HSE run on RbCuSc2O4 in P-6m2 finished: magnetic moment per atom = 0.00 μB/atom
r2SCAN+U run on monoclinic Sr3Ti2MoO9 in C2/m, No. 12 finished: magnetic moment per atom = 0.00 μB/atom
r²SCAN run on MgRhGa2 in Fm-3m finished: magnetic moment per atom = 0.00 μB/atom
r²SCAN run on corundum-type V2O3 in R-3c, +1% uniaxial strain along [11-20] finished: magnetic moment per atom = 0.80 μB/atom
HSEsol run on monoclinic Cd31SiSe24S8 in Cm, No. 8 finished: magnetic moment per atom = 0.00 μB/atom
r²SCAN run on W2FeB2 in P4/mbm finished: magnetic moment per atom = 0.00 μB/atom
r²SCAN run on cubic Fr2TlCuF6 in Fm-3m, No. 225 finished: magnetic moment per atom = 0.00 μB/atom
r²SCAN run on cubic CaPd2Sn in Fm-3m, No. 225 finished: magnetic moment per atom = 0.00 μB/atom
r2SCAN+SOC run on CsV2S2O in P4/mmm finished: magnetic moment per atom = 0.00 μB/atom
r2SCAN+rVV10 run on trigonal CdSnAs2 in P3m1, No. 156 finished: magnetic moment per atom = 0.00 μB/atom
r2SCAN+U run on Cu2ZrF8 in I222 finished: magnetic moment per atom = 0.00 μB/atom
r²SCAN run on triclinic Al15Sn8NbO32 in P1, No. 1 finished: magnetic moment per atom = 0.04 μB/atom
GGA-PBEsol run on orthorhombic CrSb2 in Pnn2, No. 34, under uniaxial strain of +1% in the [100] direction finished: magnetic moment per atom = 0.00 μB/atom [experiment: unstrained CrSb2 (I4/mcm): saturation moment per atom 0.4 μB (saturation moment)]
r2SCAN+U run on orthorhombic ZnNiSnO4 in Imma, No. 74 finished: magnetic moment per atom = 0.00 μB/atom
r²SCAN run on rhombohedral Y3Co2Ni7 in R-3m, No. 166 finished: magnetic moment per atom = 0.38 μB/atom
r2SCAN+U run on triclinic Mn3TiO6 in P1, No. 1 finished: magnetic moment per atom = 1.30 μB/atom
HSE run on orthorhombic HfW2VO8 in C222, No. 21, at the lattice parameters of HfTi2VO8 finished: magnetic moment per atom = 0.08 μB/atom
HSE run on Co2FeIn in Immm finished: magnetic moment per atom = 1.71 μB/atom
r2SCAN+rVV10 run on CrV2S6 in P2/c finished: magnetic moment per atom = 0.00 μB/atom
r²SCAN run on cubic Y6In2N in Fm-3m, No. 225 finished: magnetic moment per atom = 0.07 μB/atom
r²SCAN run on ScNb3N4 in Pm-3m finished: magnetic moment per atom = 0.00 μB/atom
r²SCAN run on La5Y2In4 in P2/m finished: magnetic moment per atom = 0.00 μB/atom
r²SCAN run on trigonal HfTi3Zn8 in P3m1, No. 156 finished: magnetic moment per atom = 0.43 μB/atom
r2SCAN+U run on rhombohedral LaCr3(BO3)4 in R32, No. 155 finished: magnetic moment per atom = 0.45 μB/atom